DFT results

PBEsol predicts that magnetite (Fe3O4) in Fd-3m (+3% uniaxial strain along [001], other dimensions held) (remark: doubtful) has a lowest optical phonon frequency at Γ (imaginary shown as negative) of 170.1 cm⁻¹.
r2SCAN gives Ba4SbAs3O14 in C2/m a mean electronic dielectric constant ε_∞ of 4.393 and a directionally averaged long-wavelength refractive index of 2.096.
SevenNet-0 (machine-learned potential) gives InCu2Sn4 in R-3m (at the lattice parameters of AgCu2Sn4) a lowest optical phonon frequency at Γ (imaginary shown as negative) of 41.90 cm⁻¹.
optB86b-vdW predicts that CdBeSSe in P3m1 has a direction-averaged hole mass m_h (harmonic mean) of 0.480 m_0.
PBEsol gives Sc2CrMn2Fe in C2/m (remark: doubtful; without LO-TO splitting) an ω_max(Γ) of 332 cm⁻¹.
r2SCAN gives YPt9Sn2 in P4/mmm a reflectance at 450 nm of 60 %, a reflectance at 550 nm of 60 %, a reflectance at 633 nm of 56 % and a reflectance at 650 nm of 55 %.
PET-OMat-S (machine-learned potential) gives BaPt2P4 in Immm a ΔH_f of -0.7 eV atom⁻¹.
Experiment gives Te (P3121) a band gap of 0.34 eV (at 10 K, by optical absorption, on a single crystal). G0W0 from HSE06 gives trigonal Te (geometry: r2SCAN-rVV10) a calculated minimum direct band gap of 0.67 eV.
r2SCAN predicts that a (101)-oriented surface of Y11Sn10 in I4/mmm (terminated by 2 Sn, with Y beneath) has an E_vac − E_F of 4.1 eV.
r2SCAN+rVV10 predicts that a film of TiN(100) [Fm-3m] on HfGeO4(001) [I41/a] has a shortest nearest-neighbor distance across the interface of 1.94 Å and an interface dipole barrier of -0.863 eV.
r2SCAN+rVV10 gives the (131) surface of LuAlB4 in Cmmm an E_vac − E_F of 4.3 eV.
HSE06 + SOC gives electron transport in CaRh2Si2 in I4/mmm a 300 K Seebeck coefficient when doped to 1e+18 carriers per cubic centimeter of 1 μV/K, a 300 K Seebeck coefficient when doped to 1e+19 carriers per cubic centimeter of 1 μV/K, a 300 K Seebeck coefficient when doped to 1e+20 carriers per cubic centimeter of 1 μV/K and a 300 K Seebeck coefficient when doped to 1e+21 carriers per cubic centimeter of 1 μV/K.
Experiment gives LaCuOS (P4/nmm) a band gap of 3.1 eV. r2SCAN0 gives LaCuOS in P4/nmm (on the r2SCAN structure) a calculated energy gap of 3.8 eV.
r2SCAN + SOC predicts that electron transport in KErS2 in R-3m has a 900 K Seebeck coefficient when doped to 1e+18 carriers per cubic centimeter of -680 μV/K, a 900 K Seebeck coefficient when doped to 1e+19 carriers per cubic centimeter of -482 μV/K, a 900 K Seebeck coefficient when doped to 1e+20 carriers per cubic centimeter of -288 μV/K and a 900 K Seebeck coefficient when doped to 1e+21 carriers per cubic centimeter of -118 μV/K.
r2SCAN+rVV10 predicts that CaAg4Cl6 in Cm has an average volume per atom of 23 Å³/atom.
r2SCAN gives Pd3Zn2Al in P-3m1 an electric field gradient V_zz at Zn of -0.24 ×10²¹ V/m², an asymmetry parameter of the electric field gradient at Zn of 0.00, a Zn quadrupolar coupling magnitude of 0.711 MHz, a frequency of the uppermost Zn NQR line of 0.213 MHz, an electric field gradient V_zz at Al of 0.29 ×10²¹ V/m² and an asymmetry parameter of the electric field gradient at Al of 0.00.
PET-MAD-S 1.6+D3(BJ) (machine-learned potential) gives AgInCl4 in I-4 (at p = 1.5 GPa) a lowest optical phonon frequency at Γ (imaginary shown as negative) of 39.00 cm⁻¹.
r2SCAN gives ThBeSn in P63/mmc an Im ε_inter at ħω = 3 eV of 15 and an Im ε_inter at ħω = 5 eV of 6.6.
r2SCAN+rVV10 predicts that glassy Ge0.25Se0.75 (remark: a learned potential made the glass; this method failed its lab check; its conductivities tend to be low) has a κ_AF at 600 K of 0.145 W/mK.
SevenNet-l3i5 (machine-learned potential) predicts that delta-AuSn in P63/mmc (+3% uniaxial strain along [1-100], other dimensions held) has a lowest optical phonon frequency at Γ (imaginary shown as negative) of 30.58 cm⁻¹.
r2SCAN predicts that VMn3Sn2C2 in P3m1 (at the lattice parameters of VMn3Ga2C2) has a N(E) within ~0.2 eV of E_F of 0.404 states/eV per atom, a spin polarization near the Fermi level of -73.77 % and a max. atomic spin moment m_s of 2.231 μB.
r2SCAN gives Lu2(CN2)3 in R-3c a pressure coefficient of the highest-frequency mode of 10.2 cm-1/GPa, a Grüneisen parameter of the highest-frequency mode of 0.31, a lowest Grüneisen parameter among modes from 50 cm-1 upward of -3.6 and a K of 70 GPa.
r2SCAN gives LaAgO in P4/nmm an elastic constant C11 of 111 GPa, an elastic constant C12 of 43.1 GPa, an elastic constant C13 of 44.4 GPa, an elastic constant C33 of 84.5 GPa, an elastic constant C44 of 11.5 GPa and an elastic constant C66 of 47.8 GPa.
r2SCAN + SOC gives C12H8Ag2N8O6 in C2/c a SOC-induced valence-band spin splitting of 0.00 meV, a valence-band linear Rashba/Dresselhaus spin-splitting coefficient of 0.00 eV Å, a SOC-induced conduction-band spin splitting of 0.00 meV and a conduction-band spin-splitting constant α of 0.00 eV Å.